r²SCAN+U gives Mg₄MnO₅ [P6̄m2] a density of 4.00 g/cm³ and an energy above competing phases of 55 meV/atom.
GGA-PBE gives the (1 0 0) surface of CaNi₂Ge₂ [I4/mmm] (6.1 Å thick) a density of states within about 0.2 eV of the Fermi level of 0.521 states/eV per atom.
r²SCAN gives Mn2Pt [Pnma] a formation energy of -0.6 eV/atom.
PBE+D3(BJ) gives an ultrathin sheet of GaS (double layer, 180° relative rotation, S facing a hollow of the other layer) an ionization potential of 6.0 eV.
GGA-PBE predicts that SrPt₂Cd [Cmcm] has a density of 10.95 g/cm³, an energy above competing phases of 168 meV/atom, a cohesive energy of 3.87 eV/atom and a states at Fermi level of 0.55 per eV per atom.
rigid-ion Morse (force field) gives MgAl₂O₄ spinel [Fd3̄m] a volume of 9 Å³/atom. Measurements on it find a volume of 9.42 Å³/atom (diffraction).
PBE+D3(BJ) predicts that a sheet of InSb3Se3Te3 [Pm] (1 layer) has a cleavage energy of 0.4 J/m2.
GGA-PBEsol gives InGaN2 [R3m] (+2.4% uniaxial strain along [0001]) a lowest optical phonon at the zone centre (negative if imaginary) of 103.8 cm⁻¹.
GGA-PBE gives hcp Hf [P63/mmc] a formation energy of 0.0 eV/atom.
MS2 predicts that ceria (CeO2) [Fm-3m] (at 2 GPa) has a calculated smallest direct gap of 2.264 eV. When CeO2 (fluorite, Fm-3m) at ambient pressure is measured, the smallest direct gap is 3.37 eV (powder, diffuse reflectance).
r²SCAN+rVV10 gives TeO2 [Pma2] a density of 4.87 g/cm³ and a cohesive energy of 3.55 eV/atom. When TeO2 (P41212) is measured, the cohesive energy is 3.57 eV per atom (heats of formation). When TeO2 (α (paratellurite), P41212) is measured, the density is 6 g/cm³ (single crystal).
GFN1-xTB (tight binding) predicts that zinc-blende AlP [F-43m] (-4.5% biaxial strain in the (001) plane, other dimensions held) has an energy relative to the unstrained cell of 47.93 meV/atom and a mean in-plane stress, positive in tension of -8.850 GPa.
GGA-PBEsol predicts that CuNiAl₃ [P3m1] has a volume of 14 Å³/atom.
HSE gives wurtzite ZnSe a calculated smallest direct gap of 2.767 eV. In the lab, it shows a band gap of 2.8 eV (wurtzite, 0 K, direct).
r²SCAN gives B2 RuAl a density of states within about 0.2 eV of the Fermi level of 0.747 states/eV per atom, a mean Fermi velocity of 5.860 10⁵ m/s, a shear modulus (Hill average) of 118.7 GPa, a Young's modulus (Hill average) of 302.1 GPa, an elastic constant C11 of 350.5 GPa and an elastic constant C12 of 157.4 GPa. In experiments on RuAl (Pm-3m), the shear modulus is 106 GPa (polycrystal, experimental column of Table 8) and the Young's modulus is 267 GPa.
HSE predicts that La₂BiTeI [R3m] has a calculated least direct gap of 1.88 eV.